Computed values

HISS gives BiTaO4 (bismuth tantalate) in P-1 a calculated largest energy gap near the Fermi level of 4.846 eV and a calculated occupied-unoccupied gap of 4.846 eV. Experimentally, BiTaO4 (P-1) has a band gap of 2.77 eV (powder, UV-visible diffuse reflectance).
N12 predicts that the point defect Br_S (next to 3 Sn) in Hf1 S6 Se2 Sn3 in C2/m (1 in 12) has a calculated largest energy gap near the Fermi level of 0.271 eV and a calculated occupied-unoccupied gap of 0.000 eV.
HISS predicts that the point defect Se_S× (site 2 of 2) in a sheet of Pt3 S4 Se1 Te1 (36-atom cell) has a calculated largest energy gap near the Fermi level of 2.491 eV and a calculated occupied-unoccupied gap of 2.491 eV.
HSE06 hybrid DFT predicts that Ti substituting for Ge in Ge2N2O in Cm (1 in 12) has a calculated largest energy gap near the Fermi level of 4.594 eV and a calculated occupied-unoccupied gap of 4.594 eV.
HSE06 hybrid DFT predicts that the point defect Tl_In in Al1 In1 Te4 Zn1 in I-4 (1 in 8) has a calculated largest energy gap near the Fermi level of 1.496 eV and a calculated occupied-unoccupied gap of 1.496 eV.
HSE06 hybrid DFT predicts that the point defect Se_Te× (site 2 of 3) in S2 Se1 Te3 Zn6 in Cm (36-atom cell) has a calculated largest energy gap near the Fermi level of 1.621 eV and a calculated occupied-unoccupied gap of 1.621 eV.
HSEsol predicts that the point defect Cr_Ga in chalcopyrite copper gallium telluride (1 in 10) (remark: doubtful: the k-mesh, or the interpolation on it, may be too coarse) has a calculated largest energy gap near the Fermi level of 0.733 eV. Measurements on undoped CuGaTe2 (chalcopyrite, I-42d) find a band gap of 1.23 eV.
DD-r²SCANH gives the point defect H_i× in r-boron nitride in R3m (64-atom cell) a calculated largest energy gap near the Fermi level of 4.353 eV, a calculated occupied-unoccupied gap of 1.532 eV, a total spin magnetic moment of the cell of 1 μ_B and a largest atomic spin magnetic moment of 0.085 μ_B. In experiments on undoped BN (3-layer polytype, R3m), the optical gap is 5.95 eV (8 K, micro-photoluminescence).
HSE06 hybrid DFT predicts that ordered ZnSnP1.5As0.5 in C2 has a calculated largest energy gap near the Fermi level of 1.447 eV and a calculated occupied-unoccupied gap of 1.447 eV.
HISS gives the point defect Vac_Al× in ordered In0.2Ga0.6Al0.2N in Imm2 (50-atom cell) (remark: doubtful) a calculated largest energy gap near the Fermi level of 0.982 eV.
mBEEF gives delafossite silver indium oxide in R-3m a calculated largest energy gap near the Fermi level of 0.710 eV and a calculated occupied-unoccupied gap of 0.710 eV. Measurements on it find a band gap of 2.05 eV (3-layer polytype, powder, diffuse reflectance).
HSE06 hybrid DFT gives Ca3N2 (calcium nitride) in C2/m a calculated largest energy gap near the Fermi level of 2.381 eV and a calculated occupied-unoccupied gap of 2.381 eV. Experimentally, Ca3N2 (α, anti-bixbyite, Ia-3) has a band gap of 1.55 eV.
HSE06 hybrid DFT gives Se substituting for P (site 1 of 2) in Al4P2AsSb in I-4 (1 in 8) a calculated largest energy gap near the Fermi level of 1.615 eV and a calculated occupied-unoccupied gap of 0.000 eV.
r²SCAN+D3(BJ) gives CsNa2As in Pmmn a calculated largest energy gap near the Fermi level of 0.634 eV and a calculated occupied-unoccupied gap of 0.634 eV.
r2SCAN meta-GGA gives ordered Sn0.25Ge0.75S0.5Te0.5 in Pm a calculated largest energy gap near the Fermi level of 0.466 eV and a calculated occupied-unoccupied gap of 0.466 eV.
HSE06 hybrid DFT predicts that the point defect Sr_La in Ba1 La2 S5 Zn1 in I4/mcm (1 in 8) has a calculated largest energy gap near the Fermi level of 2.464 eV and a calculated occupied-unoccupied gap of 0.000 eV.
PBEsol0 predicts that Au substituting for Se (4-fold site) in Bi2Se3O10 in C2/c (1 in 6) has a calculated largest energy gap near the Fermi level of 2.152 eV, a calculated occupied-unoccupied gap of 1.857 eV, a total spin magnetic moment of the cell of 3 μ_B and a largest atomic spin magnetic moment of 0.682 μ_B.
r2SCAN meta-GGA gives the point defect O_i× in Al2 N1 P1 in Pmn21 (32-atom cell) a calculated largest energy gap near the Fermi level of 0.649 eV and a calculated occupied-unoccupied gap of 0.649 eV.
DFT (PBEsol) predicts that the point defect Mo_In in thortveitite-type indium disilicate (1 in 6) has a calculated largest energy gap near the Fermi level of 2.596 eV and a calculated occupied-unoccupied gap of 0.145 eV.
RS-DDH predicts that a neutral Li vacancy (site 2 of 2) in Li3AlGa2O6 in C2/m (36-atom cell) (remark: doubtful: the moment doesn't fit the electron count, so bands are partly filled on this k-mesh) has a calculated largest energy gap near the Fermi level of 6.241 eV, a calculated occupied-unoccupied gap of 0.000 eV, a total spin magnetic moment of the cell of 0.500 μ_B and a largest atomic spin magnetic moment of 0.049 μ_B.
HSE06 hybrid DFT gives Y2ScInN4 in Pmm2 a calculated largest energy gap near the Fermi level of 1.834 eV and a calculated occupied-unoccupied gap of 1.834 eV.
HSE06 hybrid DFT predicts that the point defect Ge_Sn in Cd1 Na2 Sn1 Te4 in I-4 (1 in 4) has a calculated largest energy gap near the Fermi level of 1.958 eV and a calculated occupied-unoccupied gap of 1.958 eV.
HSE06 hybrid DFT predicts that a neutral O vacancy (site 1 of 4) in Mg7ZnO8 in P4/mmm (32-atom cell) has a calculated largest energy gap near the Fermi level of 3.156 eV and a calculated occupied-unoccupied gap of 3.156 eV.
HSE06 hybrid DFT gives Al substituting for Ge in BaAu2GeTe4 in I222 (1 in 4) a calculated largest energy gap near the Fermi level of 0.350 eV and a calculated occupied-unoccupied gap of 0.000 eV.
DD-r²SCANH gives SrHfO3 in Cmcm a calculated largest energy gap near the Fermi level of 6.697 eV and a calculated occupied-unoccupied gap of 6.697 eV. In the lab, SrHfO3 (cubic perovskite, Pm-3m) shows a band gap of 6.1 eV.